Table 7. Electron affinity of some elements
Element	EA (eV)
rhenium (Re)	0.060
osmium (Os)	1.08
iridium (Ir)	1.56
platinum (Pt)	2.13
gold (Au)	2.31
mercury (Hg)	unbound
thallium (Tl)	0.32
lead (Pb)	0.36
bismuth (Bi)	0.94
astatine (At)	2.42